Within r2SCAN meta-GGA, LaNiPdGa2 in P4/nmm is found to have a Fermi-level density of states of 0.83 per eV per atom.
In1 Mg1 Y2 in P4/mmm was studied in r2SCAN meta-GGA, where its mean Bader effective charge QB of Y equals 1.24 e, its mean Bader effective charge QB of Mg equals -0.32 e and its mean Bader effective charge QB of In equals -2.16 e.
TiGe2SiO8 in Cmmm was studied in rigid-ion Morse (force field), where its lowest optical phonon frequency at Γ (imaginary shown as negative) equals 205.9 cm^-1.
Ag1 H6 Ir1 K2 in P-3m1 was studied in r2SCAN meta-GGA, where its energy separation ΔE to the next valence band equals 0.00 eV.
a (001)-oriented Ba1 O10 Sc2 Si3 surface in P2₁/m (terminated by 2 O (out of BaO₂), with Ba (out of BaO₂) and Si₂O₂ beneath) was studied in r2SCAN meta-GGA, where its energy of filled surface states above the top of the valence band equals 0.72 eV, its depth of empty surface states below the conduction band minimum equals 0.19 eV and its mean of the two principal surface stresses (tension positive) equals 1.5 N/m.
Hole transport in RbPO₂F₂ (rubidium difluorophosphate) in Pnma was studied in r²SCAN with spin–orbit coupling (remark: The holes are so heavy that they may hop rather than move in bands, which the calculation assumes), where its highest power factor normalised by the relaxation time at 300 K equals 5.5 ×10¹⁰ W/(m K² s), its highest power factor normalised by the relaxation time at 600 K equals 4.1 ×10¹⁰ W/(m K² s) and its highest power factor normalised by the relaxation time at 900 K equals 3.2 ×10¹⁰ W/(m K² s).
MgCdCoAs2O8 in P1 (+0.8% biaxial strain in the (001) plane) was studied in r²SCANh, where its theoretical E_gap equals 2.63 eV.
Within r2SCAN meta-GGA, Zr8Ti in I4/mmm is found to have a Fermi-level density of states of 1.47 per eV per atom.
Within r²SCAN+rVV10, Ba1 Mo6 Te6 in P-6 is found to have an unscreened Drude plasma energy of 1.59 eV, an unscreened plasma energy (minimum over polarisation directions) of 0.28 eV, a lowest plasmon energy of 0.66 eV, a transparency bandwidth above the plasmon resonance of 0.54 eV, a percentage of solar radiation absorbed by an opaque slab of 59 % and a T_lum (film thickness 10 nm) of 30 %.
Within r2SCAN meta-GGA, Ni2 P4 Sr1 in Fddd is found to have a thermal expansion coefficient along the a axis at 300 K of 11.7 ppm/K, a linear thermal expansion coefficient αb at 300 K of 15.9 ppm/K and a c-axis CTE at 300 K of 5.0 ppm/K.
Within r2SCAN meta-GGA, GdNiO₃ (gadolinium nickelate) in Pnma is found to have a volume of 10.8 Å³/atom.
Ac1 Rb2 S2 Te2 Y1 in P2/m was studied in PET-MAD-S 1.6 (machine-learned potential), where its enthalpy of formation equals -1.89 eV per atom.
Ga1 Mo1 O6 Sc1 in P4₂nm was studied in r2SCAN meta-GGA, where its dNN(Mo–O) equals 1.87 Å, its dNN(Ga–O) equals 1.97 Å and its dNN(Sc–O) equals 2.07 Å.
Bi1 Ca2 I1 in R-3m (at the lattice parameters of Sr₂BiI) was studied in HSE06 hybrid DFT, where its theoretical E_gap equals 1.67 eV.
I1 Lu3 O4 in P4/mmm was studied in SCAN, where its mh* (harmonic average over directions) equals 1.169 m0.
Within r2SCAN meta-GGA, Ge3 Ti13 in Pmm2 is found to have a Fermi-level density of states of 0.80 per eV per atom.
Li on Hg's site in HgCdSeS in R3m (in the growth that favours it most) was studied in r²SCAN+rVV10 with HSE06 band edges, where its formation energy at the VBM for charge state 0 equals 0.60 eV and its formation energy at the VBM for charge state -1 equals 0.64 eV.
Within r2SCAN meta-GGA, SrV2F12 in P-4m2 is found to have a n (E ⊥ c) of 1.527 and a refractive index for polarisation parallel to the c-axis of 1.514.
Within r²SCAN+rVV10, gallium substituting for aluminum (Ga(Al)) (next to 3 Ag, 6 Al and 3 Co) in Ag1 Al2 Co2 in R3m (site fraction 1/14) is found to have a largest atomic spin magnetic moment of 1.644 μB.
Within r2SCAN meta-GGA, Pt2 Si1 Yb1 in Pnma is found to have a volume of 17.2 Å³/atom. When Pt2 Si1 Yb1 (Pnma) is measured, the volume is 16.80 Å³/atom (298 K, diffraction).
Nb4 Rh5 Zn1 in P4/mmm was studied in r2SCAN meta-GGA, where its Zn-site Vzz equals -0.36 ×10²¹ V/m², its zinc electric field gradient (EFG) asymmetry parameter equals 0.00, its magnitude of the Zn quadrupole coupling constant equals 1.05 MHz and its position of the highest-frequency peak in the zinc NQR spectrum equals 0.315 MHz.
Nb1 V1 W1 Zr1 in F-43m was studied in HSE06 hybrid DFT, where its enthalpy of formation equals 0.18 eV per atom.
Within DD-PBE0, C2 Ca1 N2 S2 in C2/c is found to have a theoretical width of the largest electronic gap close to EF of 5.601 eV and a theoretical HOMO-LUMO gap of 5.601 eV.
Within r2SCAN meta-GGA, F8 In2 Mg1 in C2/m is found to have an elastic modulus c46 of 12.2 GPa.
Ga1 Ge1 O3 in P-31m (uniaxial [11-20] strain of -2.4%) was studied in SevenNet-0 (machine-learned potential), where its E(ε) − E(0) equals 3.940 meV atom⁻¹ and its uniaxial normal stress (compression negative) equals -3.968 GPa.
Ag2 Al1 Ba1 Te4 in I-42m was studied in r²SCAN+rVV10, where its Fermi-level density of states equals 0.40 per eV per atom.
Ba1 O6 Pb2 Ti1 in P4mm was studied in DFT (PBEsol), where its lowest optical phonon frequency at Γ (imaginary shown as negative) equals -70.69 cm^-1.
Within r²SCAN+rVV10, Zn2TeSe in R3m is found to have a lattice thermal conductivity along the a axis at 300 K from the Boltzmann transport equation with r2SCAN of 12.27 W/m-K, a BTE-calculated b-direction phonon thermal conductivity κph at 300 K in r2SCAN of 12.27 W/m-K, a lattice thermal conductivity κL in the c direction at 300 K from the phonon BTE with the r2SCAN functional of 11.51 W/m-K, a phonon mean free path at 50% cumulative lattice thermal conductivity at 300 K (BTE, r2SCAN) of 99.3 nm, an isotopically pure average lattice thermal conductivity at 300 K (r2SCAN, BTE) of 12.54 W/m-K and a four-phonon scattering rate of heat-carrying phonons normalized to their total rate at 300 K (Boltzmann equation, r2SCAN functional) of 17.6 %.
Within HSE06 with spin–orbit coupling, n-type conduction in Ba3 S2 Se1 in Immm is found to have a highest power factor normalised by the relaxation time at 300 K of 10 ×10¹⁰ W/(m K² s), a highest power factor normalised by the relaxation time at 600 K of 28 ×10¹⁰ W/(m K² s) and a highest power factor normalised by the relaxation time at 900 K of 50 ×10¹⁰ W/(m K² s).
Au1 Ca4 Ga3 in Pmm2 was studied in OFR2, where its density of states N(E) averaged over approximately EF ± 0.4 eV equals 0.647 states/eV per atom.
Within r2SCAN meta-GGA, Ho2 In1 in P6₃/mmc is found to have a net magnetic moment excluding 4f moments of 0.76 μB per formula unit, a magnetisation excluding the 4f contribution of 0.11 T and a percent spin polarization at the Fermi level excluding 4f moments of 60.
Within r2SCAN meta-GGA, Co1 Pd4 Zn5 in P4/mmm is found to have a Fermi-level density of states of 0.33 per eV per atom.